Simulation summary

CuV$_{6}$O$_{15}$ (Fmm2, No. 42) by DFT-r2SCAN (remark: the magnetic order is undecided) -> largest atomic moment 0.30 μB, magnetisation 0.02 T, size of the spin polarisation at Fermi level 95 %
LuFe$_{4}$Si$_{2}$ (Pnnm, No. 58) by DFT-r2SCAN (remark: the magnetic order is undecided) -> largest atomic moment 2.48 μB, magnetisation 0.00 T, size of the spin polarisation at Fermi level 0.00 %, lead of parallel spins over the best other order -2 meV per magnetic atom
Ag$_{2}$PtMoTe$_{6}$ (P3m1, No. 156) by r2SCAN+rVV10 -> largest atomic moment 0.95 μB, magnetisation 0.00 T, size of the spin polarisation at Fermi level 0.00 %, lead of parallel spins over the best other order -15 meV per magnetic atom
ordered W$_{0.5}$Mo$_{0.5}$O$_{2}$ (P$\bar{1}$, No. 2) by HSEsol -> largest atomic moment 0.96 μB, magnetisation 0.00 T
CoPt$_{4}$ (I4/mmm, No. 139) by DFT-r2SCAN -> largest atomic moment 2.27 μB, magnetisation 0.54 T, size of the spin polarisation at Fermi level 38 %, lead of parallel spins over the best other order 7 meV per magnetic atom
Mg$_{2}$Mn$_{3}$O$_{7}$ (P$\bar{1}$, No. 2) by DFT-r2SCAN -> largest atomic moment 3.13 μB, magnetisation 0.00 T, lead of parallel spins over the best other order -43 meV per magnetic atom
quaternary Heusler MnCoNiSn (F$\bar{4}$3m, No. 216) by DFT-r2SCAN -> largest atomic moment 3.79 μB, magnetisation 1.26 T, size of the spin polarisation at Fermi level 40 %, lead of parallel spins over the best other order 103 meV per magnetic atom [measured: saturation moment per atom 1.2 μB (5 K, magnetisation isotherm to 50 kOe)]
Na$_{6}$Mn$_{2}$GaO$_{3}$F$_{7}$ (P3m1, No. 156) by r2SCAN+U -> largest atomic moment 4.00 μB, magnetisation 0.00 T, lead of parallel spins over the best other order -93 meV per magnetic atom
Sc2HfSi (C2/m) by DFT-r2SCAN (remark: the magnetic order is undecided) -> largest atomic moment 0.25 μB, magnetisation 0.00 T, size of the spin polarisation at Fermi level 0.00 %, lead of parallel spins over the best other order -3 meV per magnetic atom
ordered Rb$_{1.5}$Na$_{0.5}$RuO$_{4}$ (P$\bar{3}$m1, No. 164) by r2SCANh -> largest atomic moment 0.80 μB, magnetisation 0.00 T, lead of parallel spins over the best other order -3 meV per magnetic atom
CuMnAsO$_{4}$ (Cmcm, No. 63) by r2SCAN+U -> largest atomic moment 4.27 μB, magnetisation 0.00 T, lead of parallel spins over the best other order -12.1 meV per magnetic atom
Ca$_{3}$CoRhO$_{6}$ (C2/c, No. 15) by r2SCAN+U (remark: the magnetic order is undecided) -> largest atomic moment 2.65 μB, magnetisation 0.00 T, lead of parallel spins over the best other order -1 meV per magnetic atom [measured: Ca3CoRhO6 (R-3c): ordered moment 3.7 μB (for Co, along c, ordered trigonal prismatic Co site, neutron diffraction), saturation moment per atom 0.3636 μB (in a saturating field, field-induced saturation magnetisation)]
Sc$_{3}$Mg$_{8}$Al (P$\bar{3}$m1, No. 164) by DFT-r2SCAN (remark: the magnetic order is undecided) -> largest atomic moment 0.32 μB, magnetisation 0.07 T, size of the spin polarisation at Fermi level 12 %, lead of parallel spins over the best other order 2 meV per magnetic atom
MnCoNiGa (P4/nmm, No. 129) by DFT-r2SCAN -> largest atomic moment 3.35 μB, magnetisation 1.24 T, size of the spin polarisation at Fermi level 52 %, lead of parallel spins over the best other order 57 meV per magnetic atom [measured: MnCoNiGa (F-43m): saturation moment per atom 1.117 μB (5 K, SQUID magnetometry)]
Ta$_{2}$MoO$_{7}$ (C2/c, No. 15) by r2SCAN+U+rVV10 (remark: the magnetic order is undecided) -> largest atomic moment 1.18 μB, magnetisation 0.20 T, lead of parallel spins over the best other order 0.0 meV per magnetic atom
CoSbF$_{6}$ (P$\bar{1}$, No. 2) by r2SCAN+U+rVV10 (remark: the magnetic order is undecided) -> largest atomic moment 2.64 μB, magnetisation 0.08 T, lead of parallel spins over the best other order -10 meV per magnetic atom
Ca$_{2}$NbO$_{4}$ (Pbam, No. 55) by r2SCANh -> largest atomic moment 0.43 μB, magnetisation 0.00 T, lead of parallel spins over the best other order -20 meV per magnetic atom
VPd2 (Immm) by DFT-r2SCAN -> largest atomic moment 1.57 μB, magnetisation 0.00 T, size of the spin polarisation at Fermi level 0.00 %, lead of parallel spins over the best other order -121 meV per magnetic atom
VSn (P6/mmm) by DFT-r2SCAN -> largest atomic moment 1.76 μB, magnetisation 0.12 T, size of the spin polarisation at Fermi level 12 %, lead of parallel spins over the best other order -95 meV per magnetic atom
Ni$_{5}$IrGa$_{2}$ (Pbam, No. 55) by DFT-r2SCAN -> largest atomic moment 0.48 μB, magnetisation 0.29 T, size of the spin polarisation at Fermi level 38 %, lead of parallel spins over the best other order 17 meV per magnetic atom
Re3FeB4 (P-6m2) by DFT-r2SCAN -> largest atomic moment 2.97 μB, magnetisation 0.00 T, size of the spin polarisation at Fermi level 0.00 %, lead of parallel spins over the best other order -136 meV per magnetic atom
Ca$_{3}$VO$_{6}$ (R$\bar{3}$, No. 148) by DFT-r2SCAN -> largest atomic moment 0.20 μB, magnetisation 0.09 T, size of the spin polarisation at Fermi level 100 %, lead of parallel spins over the best other order 82 meV per magnetic atom
Mn$_{3}$Al$_{2}$B$_{3}$ (Cmcm, No. 63) by DFT-r2SCAN -> largest atomic moment 2.46 μB, magnetisation 0.00 T, size of the spin polarisation at Fermi level 0.00 %, lead of parallel spins over the best other order -130 meV per magnetic atom
Cu$_{2}$TiO$_{5}$ (P$\bar{1}$, No. 2) by DFT-r2SCAN -> largest atomic moment 0.39 μB, magnetisation 0.00 T, size of the spin polarisation at Fermi level 0.00 %, lead of parallel spins over the best other order -10 meV per magnetic atom
SrV$_{3}$O$_{8}$ (Cm, No. 8) by DFT-r2SCAN (remark: the magnetic order is undecided) -> largest atomic moment 0.56 μB, magnetisation 0.08 T, lead of parallel spins over the best other order 0.0 meV per magnetic atom
Pd$_{7}$RhSe$_{8}$ (P$\bar{4}$, No. 81) by DFT-r2SCAN -> largest atomic moment 0.68 μB, magnetisation 0.00 T, size of the spin polarisation at Fermi level 0.00 %, lead of parallel spins over the best other order -8 meV per magnetic atom
Mn$_{2}$RuSn$_{3}$ (Cmmm, No. 65) by DFT-r2SCAN -> largest atomic moment 3.56 μB, magnetisation 0.00 T, size of the spin polarisation at Fermi level 0.00 %, lead of parallel spins over the best other order -54 meV per magnetic atom
TaMnSi2 (Cmmm) by DFT-r2SCAN -> largest atomic moment 1.93 μB, magnetisation 0.00 T, size of the spin polarisation at Fermi level 0.00 %, lead of parallel spins over the best other order -10 meV per magnetic atom
Pd3C2 (P31m) by DFT-r2SCAN (remark: the magnetic order is undecided) -> largest atomic moment 0.51 μB, magnetisation 0.23 T, size of the spin polarisation at Fermi level 80 %, lead of parallel spins over the best other order 0.0 meV per magnetic atom
La$_{3}$Ag$_{3}$Al$_{2}$ (P2$_{1}$/m, No. 11) by DFT-r2SCAN -> largest atomic moment 0.23 μB, magnetisation 0.00 T, size of the spin polarisation at Fermi level 0.00 %, lead of parallel spins over the best other order -13 meV per magnetic atom
MnIn24As7Te24 (P1) by r2SCAN+rVV10 -> largest atomic moment 3.76 μB, magnetisation 0.00 T, lead of parallel spins over the best other order -21 meV per magnetic atom
CrTa$_{17}$N$_{9}$ (Cm, No. 8) by DFT-r2SCAN -> largest atomic moment 2.37 μB, lead of parallel spins over the best other order -24 meV per magnetic atom